{"compound": "(001) ZnInGaO4 surface", "space_group": "Cmcm", "system": "a half layer of InO2 termination above ZnGaO2, from the bulk band edges", "method": "r²SCAN", "E_vac − E_VBM [eV]": 6.1}
{"compound": "(0001) alpha-Mg3Bi2 surface", "system": "a half layer of Mg termination above Bi, from the bulk band edges", "method": "HSE", "E_vac − E_VBM [eV]": 3.8}
{"compound": "Y2CF2", "system": "slab cut parallel to the (11-20) plane, thickness: approx. 7 Å, indexing: ordered cell, substitution: Lu for outermost Y", "method": "HSE", "E_vac − E_VBM [eV]": 3.7}
{"compound": "(0001) InS surface", "space_group": "P6_3/mmc", "method": "r²SCAN+rVV10", "E_vac − E_VBM [eV]": 6.4}
{"compound": "(100) NaOH surface", "space_group": "Pbcm", "method": "r²SCAN", "E_vac − E_VBM [eV]": 4.7}
{"compound": "Hf2PtSe4Te2", "system": "two-dimensional structure", "method": "DFT-LDA", "remark": "doubtful", "E_vac − E_VBM [eV]": 5.0}
{"compound": "(11-20) ZrTiNi2Ge2 surface", "space_group": "R3m", "system": "4.0 Å thick film", "method": "HSE", "E_vac − E_VBM [eV]": 4.2}
{"compound": "CdZnTe2", "space_group": "Cm", "system": "(11-1) surface, ending in CdZnTe2 over CdZnTe2, from the bulk band edges", "method": "r²SCAN+rVV10", "E_vac − E_VBM [eV]": 5.5}
{"compound": "CsNiF3", "space_group": "R-3m", "system": "(10-11) surface, ending in CsF over Cs, from the bulk band edges", "method": "r²SCAN+U", "E_vac − E_VBM [eV]": 5.8}
{"compound": "(01-1) triclinic ZnMoO4 surface", "method": "r²SCAN", "E_vac − E_VBM [eV]": 7.5}
{"compound": "(100) ScNbPt2Sn2 surface", "space_group": "Pmn2_1", "system": "4.4 Å thick film", "method": "HSEsol", "E_vac − E_VBM [eV]": 4.4}
{"compound": "(121) CaSnO3 surface", "space_group": "Imma", "system": "2 O termination above O, from the bulk band edges", "method": "HSE", "E_vac − E_VBM [eV]": 7.6, "lab value": "CaSnO3 (Pnma): surface ionisation energy = 8.207 eV (film, 17 nm, in situ UPS)"}
{"compound": "(110) KO3 surface", "space_group": "I4/mcm", "system": "a half layer of K termination above O, from the bulk band edges", "method": "r²SCAN", "E_vac − E_VBM [eV]": 4.3}
{"compound": "(100) Zn3Te2S surface", "space_group": "Cmc2_1", "method": "r²SCAN", "E_vac − E_VBM [eV]": 5.8}
{"compound": "(001) LaSeCl surface", "space_group": "Pnma", "system": "Se termination above La, from the bulk band edges", "method": "HSE", "E_vac − E_VBM [eV]": 5.7}
{"compound": "(10-10) stillwellite-type LaGeBO5 surface", "space_group": "P3_1", "system": "O termination above O, LaGe and O, from the bulk band edges", "method": "r²SCAN", "E_vac − E_VBM [eV]": 7.6}